Compound & Space group & Case & Functional & Remark & Result & expt. \\
\hline
Hf$_2$N & I4$_1$/amd & - & TM & - & heat of formation -1.32 eV per atom & - \\
Mg3Nb6O11 & P-3m1 & - & DFT-r2SCAN & - & peak center of the strongest Raman line 382 cm⁻¹; percent of the area under the Raman spectrum due to the strongest band 65; scattering efficiency of the strongest Raman line 8000 ×10⁻⁹ per cm per sr; Raman scattering efficiency dS/dΩ summed over all modes 12000 ×10⁻⁹ per cm per sr; isotropic average of the electronic dielectric tensor 6.80 & - \\
Pb$_5$SiC$_2$ & R3m & - & DFT-r2SCAN & - & heat of formation 0.89 eV per atom & - \\
ordered MgS$_{0.8}$Se$_{0.2}$ & I4/mmm & (100) surface, t$_{film}$ = 7.4 Å & SG4 & - & surface electron affinity 3.35 eV & - \\
cubic perovskite MgRbF$_3$ & Pm$\bar{3}$m & - & DFT-r2SCAN & - & static k value 5.8 & - \\
VBiAgO$_5$ & P$\bar{1}$ & - & DFT-r2SCAN & - & energy separation to the next valence band of the same spin 0.00 eV & - \\
TiMnAu4 & P4/mmm & - & DFT-r2SCAN & - & magnetization 0.38 T; spin polarization at the Fermi level -2 % & - \\
IrRh$_6$Sc & Fm$\bar{3}$m & - & DFT-r2SCAN & - & shear modulus 144 GPa; modulus of elasticity 365 GPa; Poisson's ratio 0.26; mass per unit volume 12.5 g/cm³; bulk modulus −V(∂P/∂V) 258 GPa; elastic anisotropy (universal index) 0.38 & - \\
CsAgBr2 & Cmcm & - & r²SCAN+rVV10 & without LO-TO splitting & highest optical phonon frequency at Γ 156 cm⁻¹ & - \\
amorphous Co60B29Al11 & - & - & DFT-r2SCAN & a learned potential made the glass & dens. 7.28 g/cm³ & - \\
CdI2-type HfSe$_2$ & - & [1$\bar{1}$00] axis strained uniaxially by +4.5% & B1WC & - & calculated energy band gap 1.25 eV & unstrained HfSe2 (P-3m1): band gap = 1.24 eV (300 K, transmittance and thermoreflectance) \\
CuIrRh & P6$_3$mc & - & DFT-r2SCAN & - & mean atomic volume 13.3 Å³ per atom & - \\
RuNbK$_2$O$_6$ & Fm$\bar{3}$m & neutral interstitial H, 40-site supercell & DFT-r2SCAN & - & density of states within about 0.4 eV of the Fermi energy 0.474 states/eV per atom & - \\
Ru$_6$CrV$_5$ & Cmmm & - & DFT-r2SCAN & - & V 3d orbital occupancy per atom 3.8; normalized first moment of the occupied V 3d projected density of states about E$_F$ -2.78 eV; Cr 3d orbital occupancy per atom 4.9; normalized first moment of the occupied Cr 3d projected density of states about E$_F$ -2.28 eV; Ru 4d orbital occupancy per atom 7.3; normalized first moment of the occupied Ru 4d projected density of states about E$_F$ -3.49 eV & - \\
Sr2Pb2GdCu3O8 & P4/mmm & - & DFT-r2SCAN & has imaginary modes; without LO-TO splitting & highest optical phonon frequency at Γ 627 cm⁻¹ & - \\
orthorhombic NiLi$_2$O$_2$ & - & holes in the valence band & HSE06+SOC & - & (S²σ/τ)_max at T = 300 K 23 ×10¹⁰ W/(m K² s); (S²σ/τ)_max at T = 600 K 47 ×10¹⁰ W/(m K² s); (S²σ/τ)_max at T = 900 K 59 ×10¹⁰ W/(m K² s) & - \\
GaRuHf & P$\bar{6}$2m & - & DFT-r2SCAN & - & L* 72; a* (CIELAB colour) 0.00; CIELAB b* -7; chroma C* 7 & - \\
GaBeCuSe$_3$ & Cm & - & DFT-r2SCAN & - & peak center of the strongest Raman line 202 cm⁻¹; percent of the area under the Raman spectrum due to the strongest band 35; scattering efficiency of the strongest Raman line 3300 ×10⁻⁹ per cm per sr; Raman scattering efficiency dS/dΩ summed over all modes 9200 ×10⁻⁹ per cm per sr; isotropic average of the electronic dielectric tensor 7.68 & - \\
Er$_2$CoS$_2$O$_{14}$Te$_2$ & P$\bar{1}$ & - & DFT-HSE06 & 4f moments left out & largest unsigned sphere-projected magnetic moment among cobalt sites 2.63 Bohr magnetons & - \\
SrMgO4 & C2 & - & DFT-HSE06 & - & threshold energy for strong absorption (10 per micrometer) 5.661 eV; reflectance at 589 nm 6.634 %; n at 589 nm 1.694; imaginary refractive index (589 nm) 0.000; n at 193 nm 1.930; imaginary refractive index (193 nm) 0.203 & - \\
tetragonal perovskite SnTiO$_3$ & - & - & DFT-r2SCAN & - & shear modulus 40.7 GPa; modulus of elasticity 103 GPa; Poisson's ratio 0.27; mass per unit volume 5.37 g/cm³; bulk modulus −V(∂P/∂V) 57.7 GPa; elastic anisotropy (universal index) 2.9 & SnTiO3 (R-3): bulk modulus = 23 GPa (synchrotron powder diffraction in a diamond anvil cell to 19 GPa) \\
InZr$_2$Sc & Cmcm & - & DFT-r2SCAN & - & unscreened plasma frequency 2.23 eV; RMS Fermi velocity 2.49 ×10⁵ m/s; resistivity–mean free path product (ρλ) 26.6 ×10⁻¹⁶ Ω m²; min. plasma freq. 1.94 eV; largest principal value of ω$_p$ 2.48 eV; best-axis ρλ 23.1 ×10⁻¹⁶ Ω m² & - \\
C$_{17}$H$_{14}$FeO$_3$ & P$\bar{1}$ & Mössbauer signal from 57Fe nuclei & r²SCAN+rVV10 & - & Fe isomer shift δ (vs. α-Fe) -0.19 mm/s; Fe quadrupole splitting -1.36 mm/s; Fe-site V$_{zz}$ -8.00 ×10²¹ V/m²; η$_Q$(Fe) 0.38 & - \\
ScCuBaTeSe$_2$ & Cmcm & - & r²SCAN+SOC & The undoped crystal's own electrons and holes change the coefficient by 10 μV/K or more up to 10¹⁸ per cm³ at 600 K and up to 10¹⁹ at 900 K, and the second set's often at heavier doping and lower temperature too. Those values hang on the gap, and on giving electrons and holes the same relaxation time. r2SCAN usually makes a gap too narrow. HSE06 gives these bands a gap of 0.93 eV & conductivity-to-relaxation-time ratio (undoped, a direction, 300 K) 0.00019 ×10¹⁸ per Ω m s; conductivity-to-relaxation-time ratio (undoped, a direction, 600 K) 0.066 ×10¹⁸ per Ω m s; conductivity-to-relaxation-time ratio (undoped, a direction, 900 K) 0.60 ×10¹⁸ per Ω m s; conductivity-to-relaxation-time ratio (undoped, b direction, 300 K) 2.7e-05 ×10¹⁸ per Ω m s; conductivity-to-relaxation-time ratio (undoped, b direction, 600 K) 0.0088 ×10¹⁸ per Ω m s; conductivity-to-relaxation-time ratio (undoped, b direction, 900 K) 0.071 ×10¹⁸ per Ω m s & - \\
glassy Zr$_{0.67}$Hf$_{0.33}$O$_{1.042}$N$_{0.639}$ & - & - & r²SCAN+rVV10 & a learned potential made the glass & mass density ρ$_m$ 6.934 g/cm³; modulus of elasticity 146.859 GPa; mean coordination of the cations 6.027; average bond distance 2.145 angstrom; formation energy per atom (E$_{form}$) -2.864 eV per atom & - \\
HgAg$_2$Rb$_3$Cl$_9$ & P$\bar{3}$m1 & - & r²SCAN+rVV10 & - & mean Bader atomic volume of rubidium 28.7 Å³; mean Bader atomic volume of silver 15.5 Å³; mean Bader atomic volume of mercury 18.2 Å³; mean Bader atomic volume of chlorine 29.4 Å³ & - \\
Ag$_6$AsPS$_6$ & R3 & - & HSE06@PBE & - & calculated energy band gap 1.95 eV & - \\
Bi$_2$CaO$_4$ & C2/c & O self-interstitial & r²SCAN with HSE06 band edges & - & trap level E$_t$ − E$_v$ (0/2+) 1.32 eV; trap depth E$_c$ − E$_t$ (0/2+) 2.35 eV; trap level E$_t$ − E$_v$ (2−/−) 1.84 eV; trap depth E$_c$ − E$_t$ (2−/−) 1.83 eV & - \\
LiSmSe2 & R-3m & - & DFT-PBEsol & - & magnetization M 1.25 μB/atom & - \\
ordered Mo$_{0.5}$W$_{0.5}$O$_3$ & Pma2 & - & MVS & doubtful & CBM effective mass 0.45 m0 & - \\
Sn$_2$Ca$_6$NF & Fm$\bar{3}$m & electrons as charge carriers & r²SCAN+SOC & The undoped crystal's own electrons and holes change the coefficient by 10 μV/K or more up to 10¹⁸ per cm³ at 600 K and up to 10¹⁹ at 900 K, and the second set's often at heavier doping and lower temperature too. Those values hang on the gap, and on giving electrons and holes the same relaxation time. r2SCAN usually makes a gap too narrow. HSE06 gives these bands a gap of 0.51 eV & Seebeck coefficient S at T = 300 K and doping concentration 1e+18 cm⁻³ -335 μV/K; Seebeck coefficient S at T = 300 K and doping concentration 1e+19 cm⁻³ -159 μV/K; Seebeck coefficient S at T = 300 K and doping concentration 1e+20 cm⁻³ -56 μV/K & - \\
HfPdCuAl & F-43m & - & DFT-r2SCAN & - & DOS at the Fermi level (SOC included) 0.37 per eV per atom & - \\